Calculated properties

Formula & Symmetry & System & observed & Theory & Remark & Result \\
\hline
CaCu$_{2}$Sn$_{2}$ & No. 12 & - & - & r2SCAN & - & volume per atom 21 A^3/atom \\
MgGeN$_{2}$ & No. 166 & - & - & PBEsol & without LO-TO splitting & top zone-centre optical mode 670 1/cm \\
B$_{2}$NP & No. 115 & - & - & PBE & - & ΔH$_{f}$ -0.3 eV atom⁻¹ \\
NbTiMo$_{2}$ & No. 225 & - & - & PBEsol & - & density of electronic states g(E) within roughly 0.2 eV on either side of the Fermi level 1.073 states/eV per atom; mean Fermi velocity ⟨v$_{F}$⟩ 5.159 10⁵ m/s \\
Na$_{4}$HgP$_{2}$ & No. 166 & - & - & optB86b-vdW & - & ρ 3.23 g/cm3; decomposition energy (negative if stable) -1 meV per atom \\
CsB3O5 & P212121 & - & - & r2SCAN & - & optical dielectric constant calculated with r2SCAN 2.44 \\
GdYBr$_{6}$ & - & two-dimensional structure, biaxial in-plane strain ε = +0.5% & - & PBE & - & highest spin moment of any atom 6.767 μ_B; E$_{strain}$ 0.117 meV per atom; mean in-plane stress (σ$_{xx}$ + σ$_{yy}$)/2 (negative in compression) 0.099 N/m \\
Ta2RhAl5 & P4/mmm & - & - & r2SCAN & - & lowest zone-centre optic mode frequency (negative when imaginary) 85.34 1/cm \\
(010)-oriented Na$_{2}$PtO$_{2}$ surface & No. 71 & 4.6 Å thick film & - & HSE06@PBE & doubtful: the step to a band edge, which was taken from another method's bands, may not hold here & computed minimum direct band gap 1.523 eV \\
Ba2ThMn2As4 & C2/m & - & - & HSE06 & - & total magnetic moment per atom 0.0 μ_B/atom \\
A15 V$_{3}$Pt & No. 223 & - & - & BLYP & - & density of electronic states g(E) within roughly 0.2 eV on either side of the Fermi level 1.595 states/eV per atom \\
Zr$_{2}$HfGeO$_{8}$ & No. 8 & lattice fixed to that of Zr$_{2}$TiGeO$_{8}$ & - & HSE06 & - & computed minimum direct band gap 5.893 eV \\
Nb & No. 229 & - & volume = 18.56 Å³/atom (diffraction) & PBEsol & - & volume per atom 17 A^3/atom \\
BiOCl & No. 62 & - & BiOCl (P4/nmm): smallest direct gap = 3.5 eV (298 K, optical absorption) & HSE06 & - & computed min. direct gap 4.32 eV \\
Y$_{2}$Rh & No. 140 & - & - & PBE & - & total magnetic moment per atom 0.0 μ_B/atom \\
MgNiP2 & P21/c & - & - & r2SCAN with independent particles and r2SCAN's gap & - & IPA optical dielectric constant 19.86; polarization-dependent absorption edge shift 0.33 eV \\